Mn5O8 [C2/m] by r²SCAN+U -> shear elastic modulus 60.5 GPa, Young's modulus 161 GPa, Poisson ratio 0.33, volumetric mass density 4.89 g/cc, incompressibility K 155 GPa, universal anisotropy index A^U 2.1; vs expt.: density 4.85 g/cm³ (monoclinic, 293 K)
hexagonal MgSb3Zr5 [P63/mcm, hexagonal] by r2SCAN -> shear elastic modulus 62.1 GPa, Young's modulus 157 GPa, Poisson ratio 0.26, volumetric mass density 7.23 g/cc, incompressibility K 110 GPa, universal anisotropy index A^U 0.30
V4Mn5Ru [P4/mmm] by r2SCAN -> shear elastic modulus 76.2 GPa, Young's modulus 186 GPa, Poisson ratio 0.22, volumetric mass density 7.20 g/cc, incompressibility K 110 GPa, universal anisotropy index A^U 0.09
Hf2ZrGe [Cmcm] by r2SCAN -> shear elastic modulus 67.6 GPa, Young's modulus 172 GPa, Poisson ratio 0.27, volumetric mass density 10.4 g/cc, incompressibility K 124 GPa, universal anisotropy index A^U 0.19
monoclinic InO8Te2V [P21/c, monoclinic] by r²SCAN+rVV10 -> shear elastic modulus 32.9 GPa, Young's modulus 81.1 GPa, Poisson ratio 0.23, volumetric mass density 5.48 g/cc, incompressibility K 47.3 GPa, universal anisotropy index A^U 0.61; vs expt.: density 5.391 g/cm³ (X-ray density)
orthorhombic BiCaPt [Pnma, orthorhombic] by r2SCAN -> shear elastic modulus 28.9 GPa, Young's modulus 77.0 GPa, Poisson ratio 0.33, volumetric mass density 10.3 g/cc, incompressibility K 74.7 GPa, universal anisotropy index A^U 0.40
TaTe4 [P4/mcc] by r2SCAN -> shear elastic modulus 23 GPa, Young's modulus 58 GPa
rhombohedral F12In2OZr3 [R-3m, rhombohedral] by r2SCAN -> shear elastic modulus 28.9 GPa, Young's modulus 74.8 GPa, Poisson ratio 0.29, volumetric mass density 4.82 g/cc, incompressibility K 51.3 GPa, universal anisotropy index A^U 2.3
PdF2-type cobaltous fluoride by r²SCAN+U -> shear elastic modulus 50.7 GPa, Young's modulus 134 GPa, Poisson ratio 0.33, volumetric mass density 4.99 g/cc, incompressibility K 128 GPa, universal anisotropy index A^U 0.00; vs expt.: CoF2 (P42/mnm): shear modulus 39.2 GPa (single crystal, Voigt-Reuss-Hill average of measured single-crystal constants), bulk modulus 102 GPa; CoF2 (rutile, P42/mnm): Poisson's ratio 0.347 (298 K, Hill average from single-crystal elastic constants, ultrasonic pulse); CoF2 (tetragonal, P42/mnm): density 4.46 g/cm³
CsRbCdSnTe4 [Fdd2] by r²SCAN+rVV10 -> shear elastic modulus 5 GPa, Young's modulus 14 GPa
tetragonal As2BaRu2 [P4/nmm, tetragonal] by r2SCAN -> shear elastic modulus 41 GPa, Young's modulus 106 GPa
HfTa3C4 [Pm-3m] by r2SCAN -> shear elastic modulus 228 GPa, Young's modulus 551 GPa
LaTa2Ir2 [I4/mmm] by r2SCAN -> shear elastic modulus 59.3 GPa, Young's modulus 158 GPa, Poisson ratio 0.33, volumetric mass density 13.8 g/cc, incompressibility K 158 GPa, universal anisotropy index A^U 0.14
orthorhombic AlAu5Cu2 [Pbam, orthorhombic] by r2SCAN -> shear elastic modulus 31.7 GPa, Young's modulus 89.0 GPa, Poisson ratio 0.40, volumetric mass density 15.1 g/cc, incompressibility K 152 GPa, universal anisotropy index A^U 1.0
MgHfTi [P4/nmm] by r2SCAN -> shear elastic modulus 39.4 GPa, Young's modulus 98.7 GPa, Poisson ratio 0.25, volumetric mass density 6.70 g/cc, incompressibility K 66.1 GPa, universal anisotropy index A^U 3.6
rhombohedral N2SrTa [R-3m, rhombohedral] by PBEsol -> shear elastic modulus 140 GPa, Young's modulus 341 GPa